First-principles data

BaGe4O9 (barium tetragermanate) in P321, As_Ge, site 6g at 0.15 0.66 0.59 | r2SCAN with HSE06 band edges (remark: The perfect crystal gains by a distortion that a defect or a carrier set off in another calculation, so it is probably unstable at 0 K, and these numbers are for the undistorted form) | emission width at 300 K (hole capture at charge -1) 0.77 eV
HgLi2Se4Si in C2 | HSE | density 4.752 g/cm³ | mean distance to the nearest neighbour 2.400 Å
BiF5Zn in C2/c | r²SCAN | electron mass (along c) 0.44 m_e | electron mass (normal to the bc plane) 0.88 m_e | electron mass (along b) 1.0 m_e
AlIn3O6 in R-3, N_O, site 18f at 0.02 0.2 0.4 | r2SCAN with HSE06 band edges | transition level above valence band (0/-1) 2.10 eV | transition level below conduction band (0/-1) 1.23 eV
As3BiIn4 in P-43m | GFN1-xTB (tight binding) | lowest optical phonon at the zone centre (negative if imaginary) 12.23 cm⁻¹
Mg2FeRuGe2 in Ibam | r²SCAN | elastic constant (C11) 198 GPa | elastic constant (C12) 67.7 GPa | elastic constant (C13) 36.3 GPa | elastic constant (C22) 165 GPa | elastic constant (C23) 63.4 GPa | elastic constant (C33) 169 GPa
Ba4P2S in Cc | r2SCAN+rVV10 | magnetic moment 0.00 μB/atom
Tb4N2Se3 in C2/m | r2SCAN shifted to the HSE06 gap | refractive index at 589 nm (at 61° from c) 2.59 | refractive index at 589 nm (at 21° from a) 2.71 | refractive index at 589 nm (along b) 2.71
RbFeMo2O8 (rubidium iron molybdate) in P-3m1 | BEEF-vdW | volume 18.9 Å³/atom
Cs2MnS2 in Ibam | r²SCAN | formation energy -1.34 eV/atom
Ca2CoO6Ti in P21/c | r2SCAN+U | highest phonon frequency 784 cm-1 | mean phonon frequency 353 cm-1 | Debye temperature of the mean phonon frequency 677 K | widest phonon gap 108 cm-1 | zero point energy 65.6 meV/atom | isochoric specific heat at 298 K 0.684 J/(g K)
Ba2ZnPuS5 in Cmc21 | r2SCAN+rVV10 | field gradient Vzz (Zn) 5.52 ×10²¹ V/m² | field gradient's asymmetry (Zn) 0.74 | quadrupole coupling size (Zn) 16.3 MHz | highest NQR line (Zn) 4.50 MHz
monolayer Bi2Te3 stacked on monolayer SnS2 | HSE06 with r2SCAN's spin-orbit shift | computed lower sheet's gap 2.46 eV
NbCo2Ni in P4/mmm | GGA-PBEsol | lowest optical phonon at the zone centre (negative if imaginary) 177.8 cm⁻¹
GeMoSi in P3212 | HSE | lowest optical phonon at the zone centre (negative if imaginary) 158.1 cm⁻¹
Sr2Cr2F10·H2O in Cmce | HSE | sizes of the largest moments within atomic spheres (Cr) 2.42 μB
NaCl3 (sodium trichloride) in R-3m, -0.5% uniaxial strain along [1-100] | MS1 (remark: doubtful: the cells may differ in a second way, such as a distortion that only some of them made, so their differences needn't come from the stated change) | hole mass (harmonic mean over directions) 2.551 m_e | energy relative to the unstrained cell -0.768 meV/atom | uniaxial stress, positive in tension 0.114 GPa
HgCdTe2 (100) [P-4m2] [zincblende (110)] on top of RbAu (110) [Pm-3m] | r2SCAN+rVV10 | work of separation 0.54 J/m² | shortest distance across 2.70 Å | interface dipole 1.97 eV
CdMg4S5 in R-3m | r2SCAN, from the elastic constants | longitudinal sound speed of a polycrystal 6.65 km/s | shear sound speed of a polycrystal 3.91 km/s | Debye temperature from the elastic constants 491 K
PtS4Sn in C2/m, at 300 K | r2SCAN+rVV10 | median speed (heat carriers along the best direction) 2.9 km/s | median lifetime (heat carriers along the best direction) 34 ps
AlCo3IrTi3 in C2221 | PET-OMat-S (machine-learned potential) | formation energy -0.61 eV/atom
AlCaSr in P4/nmm | r²SCAN | lowest optical phonon at the zone centre (negative if imaginary) 75.39 cm⁻¹
CdCu2S2SiTe2 in C2 | r²SCAN | mean longitudinal polar phonon 27 meV
GeRbSbSe3 in P21/m | r2SCAN+rVV10 | energy above hull 54 meV/atom | cohesive energy 3.23 eV/atom | density 4.72 g/cm³ | formation energy with spin-orbit coupling -0.589 eV/atom
Li2GeS3 (lithium metathiogermanate) in Cc | r2SCAN+rVV10 | largest acousto-optic figure of merit for longitudinal sound 13.42 10⁻¹⁵ s³/kg | largest Brillouin figure n⁷p²/ρv 375.9 10⁻⁹ m² s/kg | change of the mean refractive index with pressure 14.41 10⁻³ per GPa | largest stress-optic coefficient 23.2 per TPa
F6NaRu in R-3 | AM05 | formation energy -2.12 eV/atom
Co2VGa in Fm-3m | r²SCAN | formation energy -0.32 eV/atom [observed: formation enthalpy = -113.6 kJ/mol, or -0.2943 eV/atom (powder, 298 K, high-temperature direct synthesis calorimetry)]
wurtzite cadmium selenide, +2.4% uniaxial strain along [1-100], other dimensions held | mBJ | electron effective mass 0.17 m_e [observed: unstrained CdSe (P63mc): electron mass = 0.13 m_e (mean value)]
CdZn3Se4 in P-4m2, holes | HSE06+SOC | Seebeck coefficient at 900 K (doping 1e+18 per cm³) 661 μV/K | Seebeck coefficient at 900 K (doping 1e+19 per cm³) 464 μV/K | Seebeck coefficient at 900 K (doping 1e+20 per cm³) 272 μV/K | Seebeck coefficient at 900 K (doping 1e+21 per cm³) 111 μV/K
CoRh5S8 in F-43m | r²SCAN | energy above hull 48 meV/atom | cohesive energy 4.54 eV/atom | density 5.80 g/cm³
Ag2Au4Zn in Cmmm | r²SCAN | mean Bader basin volume (Ag) 17.7 Å³ | mean Bader basin volume (Au) 18.5 Å³ | mean Bader basin volume (Zn) 11.0 Å³
AgSeS5 in P-1 | r2SCAN+rVV10 | electron effective mass 1.20 m_e